DFT results

Q: What does DFT (PBE) give for zinc-blende AlP (F-43m) (at 0.5 GPa)?
A: The orientationally averaged effective hole mass (harmonic average) is 0.353 m_e.

Task: estimate the DFT (PBEsol) result for defect chalcopyrite ZnAl₂Se₄ (remark: doubtful).
Answer: orientationally averaged effective hole mass (harmonic average) 0.410 m_e

Q: What does DFT (PBEsol) give for CaMg2Bi2 (P-3m1) (at 4 GPa)?
A: The orientationally averaged effective hole mass (harmonic average) is 0.136 m_e, the isotropic shear modulus μ (Hill approximation) is 28.50 GPa, the VRH Young's modulus is 72.81 GPa, the elastic modulus C11 is 93.69 GPa and the elastic modulus C12 is 40.26 GPa.
When CaMg2Bi2 (P-3m1) at ambient pressure is measured, the hole mass is 0.46 m_e (single crystal, density-of-states mass from room-temperature Seebeck and Hall data).

Q: What does DFT (PBEsol) give for wurtzite SiGe (biaxially strained by +1.2% in the (0001) plane) (remark: doubtful: the gap is so narrow that the bands may be inverted)?
A: The orientationally averaged effective hole mass (harmonic average) is 0.159 m_e.